DFT results

In the lab, Fe2SiO4 (Pnma) shows a thermal conductivity of 3.16 W/(m K) (fayalite, 293 K).
Q: What does Boltzmann equation in the hybrid HSE06 give for Fe2SiO4 (space group Pnma) (temperature: 300) (remark: without scattering by spins, k-mesh untested)?
A: The average lattice thermal conductivity at 300 K from the Boltzmann transport equation (HSE06) is 3.65 W m⁻¹ K⁻¹, the phonon thermal conductivity κ_ph in the direction where it is lowest, from the Boltzmann equation with HSE06 at 300 K is 1.89 W m⁻¹ K⁻¹ and the lattice thermal conductivity anisotropy ratio κ_max/κ_min at 300 K (BTE, HSE06) is 2.43.

Q: What does Boltzmann equation in the hybrid HSE06 give for SnPtO₄ (space group No. 109) (temperature: 300)?
A: The average lattice thermal conductivity at 300 K from the Boltzmann transport equation (HSE06) is 35.85 W m⁻¹ K⁻¹, the phonon thermal conductivity κ_ph in the direction where it is lowest, from the Boltzmann equation with HSE06 at 300 K is 29.52 W m⁻¹ K⁻¹, the lattice thermal conductivity anisotropy ratio κ_max/κ_min at 300 K (BTE, HSE06) is 1.64, the mean frequency-normalised phonon linewidth at 300 K from HSE06 Boltzmann transport is 0.52 % and the relative coherence contribution to the lattice thermal conductivity at 300 K (BTE, HSE06) is 1.22 %.

When AgIn5Te8 (P-42m) is measured, the thermal conductivity is 1.08 W/(m K) (polycrystal, 295 K, laser flash).
Q: What does Boltzmann equation in the hybrid HSE06 give for AgIn5Te8 (space group P-42m) (temperature: 300)?
A: The average lattice thermal conductivity at 300 K from the Boltzmann transport equation (HSE06) is 2.07 W m⁻¹ K⁻¹, the phonon thermal conductivity κ_ph in the direction where it is lowest, from the Boltzmann equation with HSE06 at 300 K is 1.28 W m⁻¹ K⁻¹, the lattice thermal conductivity anisotropy ratio κ_max/κ_min at 300 K (BTE, HSE06) is 1.93, the mean frequency-normalised phonon linewidth at 300 K from HSE06 Boltzmann transport is 1.54 % and the relative coherence contribution to the lattice thermal conductivity at 300 K (BTE, HSE06) is 3.84 %.

Task: estimate the Boltzmann equation in the hybrid HSE06 result for Na₂GeTeO₆ (space group No. 163) (temperature: 300).
Answer: average lattice thermal conductivity at 300 K from the Boltzmann transport equation (HSE06) 8.15 W m⁻¹ K⁻¹, phonon thermal conductivity κ_ph in the direction where it is lowest, from the Boltzmann equation with HSE06 at 300 K 3.02 W m⁻¹ K⁻¹, lattice thermal conductivity anisotropy ratio κ_max/κ_min at 300 K (BTE, HSE06) 3.55, mean frequency-normalised phonon linewidth at 300 K from HSE06 Boltzmann transport 1.53 % and relative coherence contribution to the lattice thermal conductivity at 300 K (BTE, HSE06) 4.01 %